With r2SCAN0, we obtain for Mg3Al2Si3O12 (Ia-3d) an average volume per atom of 9.2 Å3/atom. In experiments on it, the volume is 9.39 Å³/atom (diffraction).
Calculations on Ag2InAlTe4 (I-4, #82) with r2SCAN yield a crystallographic density Dx of 5.56 g/cm3, an energy relative to the most stable decomposition products of 0 meV atom⁻¹ and an energy of cohesion of 3.01 eV/atom.